| compound | symmetry | case | theory | remark | result | expt. |
|---|---|---|---|---|---|---|
| tetragonal SnCu₆Ge | No. 123 | - | r2SCAN meta-GGA | - | V/N 13.2 A^3/atom | - |
| hexagonal Fe₃VSc₂ | No. 194 | - | r2SCAN meta-GGA | - | Sc 3d PDOS per atom integrated over occupied states 1.9; mean energy of the filled scandium 3d states measured from the Fermi level -1.67 eV; V 3d PDOS per atom integrated over occupied states 3.9; mean energy of the filled vanadium 3d states measured from the Fermi level -2.00 eV; Fe 3d PDOS per atom integrated over occupied states 6.8; mean energy of the filled iron 3d states measured from the Fermi level -2.46 eV | - |
| tetragonal Zn₂PtTi₂ | No. 139 | - | r2SCAN meta-GGA | - | electric field gradient V_zz at Ti 1.55 ×10²¹ V/m²; quadrupole asymmetry parameter for titanium 0.00; Ti quadrupolar coupling constant C_Q (absolute value) 9.28 MHz; highest ν_NQR(Ti) 1.99 MHz; electric field gradient V_zz at Zn -1.55 ×10²¹ V/m²; quadrupole asymmetry parameter for zinc 0.00 | - |
| chalcopyrite ZnGeP₂ | - | - | GW (G0W0@r2SCAN) | - | calculated E_g^dir 2.10 eV; quasiparticle weight at the valence band maximum 0.77; Z(CBM) 0.79; calculated E_g (with SOC) 1.98 eV; calculated smallest direct gap including spin–orbit coupling (SOC) 2.09 eV | smallest direct gap = 2.37 eV (chalcopyrite, 298 K), band gap = 2.0 eV (single crystal, absorption edge and electroreflectance) |
| Zr2WO4(PO4)2 | Pbcn | interstitial Zr | r2SCAN with HSE06 band edges | further charges may be stable | charge-state transition level (+4/+3) referenced to the VBM 3.23 eV; charge-state transition level (+4/+3) under the CBM 2.04 eV; charge-state transition level (+3/+2) referenced to the VBM 3.96 eV | - |
| orthorhombic TiLa₂BaN₄ | No. 63 | holes | HSE06+SOC | - | S at carrier concentration 1e+18 cm⁻³ and T = 300 K 691 μV/K; S at carrier concentration 1e+19 cm⁻³ and T = 300 K 493 μV/K; S at carrier concentration 1e+20 cm⁻³ and T = 300 K 299 μV/K; S at carrier concentration 1e+21 cm⁻³ and T = 300 K 117 μV/K | - |
| orthorhombic In₉Pd₂La₃ | No. 71 | - | r2SCAN meta-GGA | metallic, and in good metals electrons carry most of the heat | B/G 1.97; speed of sound (longitudinal) 3.72 km/s; v_t 2.05 km/s; Debye sound velocity v_D 2.28 km/s; Debye temperature T_D 233 K; glass limit of κ_lat 0.51 W/m·K | - |
| P213 PtAl(110) on Pbam Ca2SnO4(101) | - | - | r2SCAN+rVV10 | this method failed a lab check: work of separation | ideal work of separation (W_sep) 1.86 J m⁻² | - |
| orthorhombic IrFeLa₂Si₄ | No. 38 | - | r2SCAN meta-GGA | - | worst-axis resistivity scaling figure of merit ρ_0 × λ 57.5 ×10⁻¹⁶ Ω m² | - |
| rocksalt SnSe | - | P substitutional on Se (P_Se), 1 out of 16 | r2SCAN meta-GGA | doubtful | substitution energy 1.06 eV | - |
| NiO | Fm-3m | - | vdW-DF-cx | in its own antiferromagnetic order | net spin moment 0.00 μB/atom | - |
| orthorhombic PtOF₂ | No. 29 | holes | r2SCAN+SOC | The undoped crystal's own electrons and holes change the coefficient by 10 μV/K or more up to 10¹⁸ per cm³ at 600 K and up to 10²⁰ at 900 K, and the second set's often at heavier doping and lower temperature too. Those values, of which some even have their sign reversed, hang on the gap, and on giving electrons and holes the same relaxation time. r2SCAN usually makes a gap too narrow. HSE06 gives these bands a gap of 2.24 eV; The holes are so heavy that they may hop rather than move in bands, which the calculation assumes | (S²σ/τ)_max at T = 300 K 7.0 ×10¹⁰ W/(m K² s); (S²σ/τ)_max at T = 600 K 10 ×10¹⁰ W/(m K² s); (S²σ/τ)_max at T = 900 K 11 ×10¹⁰ W/(m K² s) | - |
| BiOF | R-3m | at 6 GPa | HSE06+BSE | - | binding energy E_b of the lowest-energy direct exciton 0.392 eV; refractive index at 589 nm including excitonic effects 2.336 | BiOF (zavaritskite, P4/nmm) at ambient pressure: refractive index = 2.213 (at 589 nm) |
| tetragonal Mo₃Ta₄ | No. 139 | - | r2SCAN meta-GGA | - | distance between the nearest tantalum and molybdenum atoms 2.76 Å | - |
| rhombohedral InZnSbSe | No. 160 | - | r2SCAN+rVV10, harmonic | - | min. optical phonon freq. at Γ (DFT-r2SCAN, neg. if imag.) 37 cm-1; maximum Γ-point phonon frequency ω_max (r²SCAN, no non-analytic term correction) 199 cm-1; lowest cell-doubling phonon frequency (r2SCAN, negative if imaginary) 23 cm-1; ω_max (r2SCAN) 211 cm-1; ⟨ω_ph⟩ (r2SCAN) 125 cm-1; upper-to-lower edge frequency ratio of the lowest phonon band gap (r2SCAN, 1 if no gap) 1 | - |
| La6Pt5Au | C2/m | - | r2SCAN meta-GGA | - | worst-axis resistivity scaling figure of merit ρ_0 × λ 17.4 ×10⁻¹⁶ Ω m² | - |
| tetragonal Pt₄Ni₄Fe | No. 139 | - | GGA-PBEsol | - | enthalpy of formation -0.14 eV/atom | - |
| tetragonal Pt₆CoFe | No. 123 | - | r2SCAN meta-GGA | - | net spin moment 0.00 μB/atom | - |
| hexagonal GaCdSm | No. 189 | - | r2SCAN meta-GGA | - | plasma energy 1.52 eV; RMS Fermi velocity 4.04 ×10⁵ m/s; bulk resistivity × electron mean free path 91.0 ×10⁻¹⁶ Ω m²; lowest plasma frequency ω_p 1.09 eV; largest intraband plasma frequency 2.14 eV; ρλ product along the best axis 48.9 ×10⁻¹⁶ Ω m² | - |
| orthorhombic Fe₂NbZrP₂ | No. 31 | - | GGA-PBEsol | - | bulk modulus 243 GPa | - |
| rhombohedral NiFe₃Si₄ | No. 146 | - | GGA-PBEsol | - | calculated bandgap 0.00 eV | - |
| tetragonal Li₈AuCu | No. 88 | under biaxial strain of +1% in the (001) plane | HSE06 hybrid DFT | - | V/N 16.4 A^3/atom | - |
| K5AuCl4 | C2/m | - | revTPSS | - | orientationally averaged effective hole mass (harmonic average) 2.050 m_e | - |
| a-La₀.₈Sc₀.₂O₁.₅/4H-SiC gate stack | - | - | r2SCAN with hybrid band edges | a learned potential made the glass; this method failed a lab check: barrier for electrons | ΔE_c (barrier for electrons) 0.278 eV | - |